{"compound": "tetragonal TlInTe2", "space_group": "I4/mcm", "expt.": "volume 32.28 Å³/atom (diffraction)", "method": "optB88-vdW", "average volume per atom [Å^3/atom]": 33.8}
{"compound": "orthorhombic Ti4MnN2", "space_group": "#63", "method": "r2SCAN", "second-order elastic constant C11 [GPa]": 348, "second-order elastic constant C12 [GPa]": 101, "second-order elastic constant C13 [GPa]": 69.3, "second-order elastic constant C22 [GPa]": 336, "second-order elastic constant C23 [GPa]": 107, "second-order elastic constant C33 [GPa]": 329}
{"compound": "Ca3Hf3TaN8", "space_group": "R-3m", "method": "r2SCAN", "bandgap calculated with spin–orbit coupling (SOC) [eV]": 0.00}
{"compound": "rhombohedral SrRh2Zn", "space_group": "#166", "method": "r2SCAN", "absorptive part of the interband relative permittivity at 3 eV": 16, "absorptive part of the interband relative permittivity at 5 eV": 3.3}